Calculated properties

tetragonal SrMoO4, (100)-plane biaxial strain: +1.5% | PET-MAD-S 1.6 (machine-learned potential) | V/N: 14.8 Å^3/atom; vs experiment: unstrained SrMoO4 (I41/a): volume 14.64 Å³/atom (298 K, diffraction)